Computed values

Zn(NH3)CO3 (#33), point defect Li_Zn by r2SCAN+rVV10 with HSE06 band edges (remark: further charges may be stable) → number of unpaired electrons in the 0 charge state 1, number of unpaired electrons in the -1 charge state 0.00
CrRhSbO6 (#102) by r2SCAN+U → in-plane (ab) electron effective mass 4.7 m₀, electron effective mass along c 9.6 m₀
CeSn3 (Pm-3m) by optB88-vdW → formation energy -0.54 eV per atom; vs lab value: formation enthalpy = -234 kJ/mol (by direct calorimetry)
CaLaIrO6 (#163) by r2SCAN meta-GGA → logarithmic derivative of the magnetic moment with respect to volume 0.02, inverse volume compressibility 103 GPa
Sc2VAsO8 (#82), ε_[001] = +1%, uniaxial by DFT (PBEsol) (remark: doubtful) → hole eff. mass (directional harmonic avg.) 2.385 m₀
KTlZrF6 (#163) by r2SCAN meta-GGA → ΔE_hull 52 meV atom⁻¹, cohesive energy 4.92 eV per atom, density 4.18 g/cm^3, DFT+SOC formation energy -3.354 eV per atom
W0.8Ni0.2 metallic glass by r2SCAN meta-GGA (remark: a learned potential made the glass; some cells are partly ordered; this method failed its lab check) → total thermal conductivity κ at 300 K 5.89 W/m-K, electronic contribution to the thermal conductivity at 300 K 5.28 W/m-K, phonon thermal conductivity at 300 K 0.60 W/m-K
ScRh2Si2 (#139) by r2SCAN meta-GGA → plasma energy 4.37 eV, rms Fermi velocity ⟨v_F²⟩^(1/2) 5.22 ×10⁵ m/s, ρ0 × λ 14.8 ×10⁻¹⁶ Ω m², smallest intraband plasma frequency 3.75 eV, largest principal plasma frequency 5.40 eV, resistivity × MFP along the best axis 10.3 ×10⁻¹⁶ Ω m²
TiMnPtAl (#216), temp. 600 K by r2SCAN meta-GGA → cutoff frequency for 50% of the phonon heat transport 77 1/cm, cutoff frequency for 90% of the phonon heat transport 271 1/cm
ZnAs2 (P41212), temperature: 600, bands: hse06, carriers: electrons, doping: 19 by r2SCAN's bands fitted to HSE06's (with spin-orbit coupling) → band gap used in the calculation (HSE06 with spin-orbit coupling) 1.71 eV
ZnSe0.6875Te0.3125/Zn0.1875Mg0.8125S on GaAs(001) by HSE06 + spin-orbit coupling → ΔEc (Zn0.1875Mg0.8125S relative to ZnSe0.6875Te0.3125) 0.341 eV, ΔEv (ZnSe0.6875Te0.3125 relative to Zn0.1875Mg0.8125S) 1.984 eV, calculated bandgap of ZnSe0.6875Te0.3125 1.835 eV, calculated bandgap of Zn0.1875Mg0.8125S 4.159 eV
C12H19NO6 (P21) by r2SCAN+rVV10 → shortest H–O bond length 0.99 Å, shortest H–N bond length 1.02 Å, shortest C–H bond length 1.08 Å, shortest C–C bond length 1.36 Å, shortest C–O bond length 1.36 Å